First-principles data

ZnIn3AsSe4 (space group P1), P1 ordered phase, 50% dissimilar pairs
functional: HSE
volume per atom: 28.2 A^3/atom

Mg8PdIn2 (space group I4/mmm)
functional: r²SCAN
ε_2 at 0.5 eV excluding the intraband (Drude) term: 87
ε_2 at 0.75 eV excluding the intraband (Drude) term: 60
ε_2 at 1 eV excluding the intraband (Drude) term: 51
ε_2 at 1.25 eV excluding the intraband (Drude) term: 55
ε_2 at 1.5 eV excluding the intraband (Drude) term: 50
ε_2 at 2 eV excluding the intraband (Drude) term: 26

BaMg2Si2 (space group I4/mmm)
functional: r²SCAN
volume per atom: 23.9 A^3/atom
expt.: volume 23.98 Å³/atom (diffraction)

K3AlAs2 (space group P-1), vanadium at the aluminum position, atomic position 2i: 0.17, 0.11, 0.51
functional: r²SCAN+rVV10 with HSE06 band edges
luminescence band width at 300 K for capture of an electron by the defect with charge +2: 0.31 eV

FeTaTe3 (space group P21/m)
functional: r²SCAN+rVV10
total magnetic moment per atom: 0.00 Bohr magnetons per atom

BaYCuTe3 (space group Cmcm), bromine at the tellurium position (6-fold site), 1 out of 18
functional: GGA-PBEsol
substitution energy: -0.36 eV

AgAuP3 (space group C2/m), at 300 K
functional: r²SCAN
3rd-order/2nd-order force ratio in percent for thermal displacements with classical statistics: 17
4ph percentage of the scattering rate of heat-carrying modes: 27
coherence contribution to lattice thermal conductivity in percent: 4

Li2CeFeH8 (space group P2/m)
functional: r²SCAN
reflectance at 450 nm: 21 %
reflectance at 550 nm: 18 %
reflectance at 633 nm: 20 %
reflectance at 650 nm: 20 %

Mg2MnPt9 (space group P4/mmm)
functional: r²SCAN
mean Mg Bader volume: 4.9 Å³
mean Mn Bader volume: 9.5 Å³
mean Pt Bader volume: 18.0 Å³

Y2Co3Al9 (space group Cmcm)
functional: r²SCAN
remark: metallic, and in good metals electrons carry most of the heat
Pugh ratio (K/G): 1.42
speed of sound (longitudinal): 7.14 km/s
transverse wave speed c_T: 4.30 km/s
average sound velocity: 4.76 km/s
Debye temperature (Θ_D): 568 K
minimum phonon thermal conductivity: 1.4 W m⁻¹ K⁻¹

C6O3N6 (space group P63/m), (11-20)-oriented surface
functional: r²SCAN+rVV10
surface energy: 0.13 J/m2

CdZn2Te3 (space group Cc), at a temperature of 300 K
functional: r²SCAN+rVV10
lattice thermal conductivity: 5.9 W m⁻¹ K⁻¹
lattice thermal conductivity κ_l in the absence of isotopic disorder: 6.0 W m⁻¹ K⁻¹
κ_L at 100 nm grain size: 2.5 W m⁻¹ K⁻¹
phonon thermal diffusivity: 4.4 mm²/s
constant-volume volumetric heat capacity ρc_v: 1.33 MJ/(m³ K)
anharmonic phonon line width in % of frequency (heat-capacity-weighted average): 1.3

Heusler Co2FeIn (space group Fm-3m)
functional: GGA-PBEsol
volume per atom: 12.7 A^3/atom
expt.: volume 11.67 Å³/atom (diffraction)

NaSi2N3 (space group Cmc21)
functional: r²SCAN
bulk modulus B: 200 GPa

Cu2ZnSiTeSe3 (space group Cm)
functional: r²SCAN
Frohlich constant for electrons: 0.174
electron-polaron binding energy E_b: 4.9 meV
polaron-renormalized electron effective mass: 0.12 m_0
hole–LO-phonon Fröhlich coupling α_h: 0.352
h⁺ polaron binding energy: 10 meV
average energy of the polar longitudinal-optic modes: 28 meV

ScGaS3 (space group Cmc21)
functional: strained cells' levels (r²SCAN, without spin-orbit coupling)
CBM deformation potential E_def: 0.8 eV